Formula	Symmetry	expt.	Method	Remark	Result
AgIn5Te8	P-42m	-	r²SCAN + SOC	The undoped crystal's own electrons and holes change the coefficient by 10 μV/K or more up to 10¹⁸ per cm³ at 600 K and up to 10¹⁹ at 900 K, and the second set's often at heavier doping and lower temperature too. Those values, of which some even have their sign reversed, hang on the gap, and on giving electrons and holes the same relaxation time. r2SCAN usually makes a gap too narrow. HSE06 gives these bands a gap of 0.90 eV	intrinsic thermopower at 300 K with a scattering rate proportional to the density of states -908 μV K⁻¹; intrinsic thermopower at 600 K with a scattering rate proportional to the density of states -475 μV K⁻¹; intrinsic thermopower at 900 K with a scattering rate proportional to the density of states -313 μV K⁻¹
Ruddlesden-Popper Ba2ZrO4	I4/mmm	volume = 17.16 Å³/atom (diffraction)	r2SCAN	-	average volume per atom 16.9 Å^3/atom